We ran BEEF-vdW on LiBO₂ (space group P2₁/c, #14) and found that its calculated Eg is 5.49 eV. As measured, it has an optical gap of 7.56 eV (vacuum-UV transmission cutoff).
When KH2PO3S (space group Cm) is calculated with diffusion Monte Carlo on cohesion (with LDA's fixed nodes, against r2SCAN), the DMC correction to the cohesive energy is -0.04 eV per atom.